DFT results

Task: estimate the r2SCAN+D4 result for mercuric iodide (HgI2) (Pna21).
Answer: cell volume per atom 41.5 A^3/atom
Experiment gives HgI2 (P42/nmc) a volume of 39.67 Å³/atom (200 K, diffraction).